DFT results

According to GW (G₀W₀@r2SCAN), As2Te2S [R-3m] (start: r²SCAN) has a calculated band gap of 0.94 eV.
According to HSE06+D3(BJ), CuAgAl2C2O2Cl8 [P1] (under uniaxial strain of +0.75% in the [010] direction) has a calculated band gap of 5.44 eV.
At the PBEsol level, Zr2ReCN [P4/nmm] shows a calculated band gap of 0.00 eV.
According to PBEsol, ScInCaSe3 [Cmcm] has a calculated band gap of 0.90 eV.
According to r2SCAN+U, cubic RbNiF3 [Pm-3m] has a calculated band gap of 5.01 eV.
At the HSE06 level, K3Mg2PaS6 [C2/m] shows a calculated band gap of 3.42 eV.
According to r2SCAN, Fe3Pd5 [P4/mmm] has a calculated band gap of 0.00 eV.
According to vdW-DF-cx, CdHgSSe [Ima2] (+3% biaxial strain in the (001) plane, other dimensions held) has a calculated band gap of 0.00 eV.
At the HSE06 level, LaYO3 (lanthanum yttriate) [R-3] (biaxially strained by +0.75% in the (11-20) plane) shows a calculated band gap of 5.52 eV.
At the PBEsol level, LiSrZnF6 [P312] (biaxially strained by -0.75% in the (0001) plane) shows a calculated band gap of 0.00 eV.
At the HSE06 level, LiCa2Fe2N3 [C2/c] shows a calculated band gap of 1.44 eV.
Measurements on CuInTe2 (I-42d) find a band gap of 0.95 eV. At the HSE06 level, CuAu-ordered copper indium ditelluride [P-4m2] shows a calculated band gap of 0.82 eV.